Experimental results

By experiment, one obtains for KH5C3N2O5 (Pnnm, Z = 4, 296 K, diffraction) a conventional cell volume of 686 Å³. By experiment, one obtains for URh2Si2 (ThCr2Si2 type, I4/mmm, 10 atoms per cell) a conventional cell volume of 162 Å³. By experiment, one obtains for C8H6BrNS2 (P21, Z = 2, 100 K, diffraction) a conventional cell volume of 446 Å³. Measurements on TaNiTe5 (Cmcm, Z = 4, single crystal, powder and single-crystal X-ray diffraction) yield a conventional cell volume of 726 Å³. By experiment, one obtains for PtS (cooperite, P42/mmc, 4 atoms per cell) a conventional cell volume of 73 Å³. By experiment, one obtains for Rb (bcc, Im-3m, 2 atoms per cell, 298 K) a conventional cell volume of 185 Å³. By experiment, one obtains for Pr2Sn2O7 (Fd-3m, Z = 8, powder) a conventional cell volume of 1190 Å³. Measurements on GaCoH24C6N6F6 (P6322, Z = 2, 293 K, diffraction) yield a conventional cell volume of 664 Å³. Measurements on In2S3 (tetragonal, I41/amd, Z = 16, powder XRD) yield a conventional cell volume of 1880 Å³. Measurements on KAg2SbS3 (P-1, 28 atoms per cell, 293 K, diffraction) yield a conventional cell volume of 692 Å³. Measurements on CuScO2 (delafossite, R-3m, hexagonal axes, 12 atoms per cell) yield a conventional cell volume of 154 Å³. Measurements on Pt5AlP (tetragonal, P4/mmm, 7 atoms per cell) yield a conventional cell volume of 104 Å³. Measurements on KBr (cubic, Fm-3m, Z = 4) yield a conventional cell volume of 284 Å³. Measurements on KBe2BO3F2 (R-3c layered structure, R-3c, hexagonal axes, Z = 6, 300 K, synchrotron powder XRD) yield a conventional cell volume of 630 Å³. By experiment, one obtains for BiVO4 (I41/amd, Z = 4, 300 K, synchrotron powder XRD) a conventional cell volume of 345 Å³. By experiment, one obtains for ZrBr (R-3m, hexagonal axes, Z = 6, X-ray powder diffraction) a conventional cell volume of 298 Å³.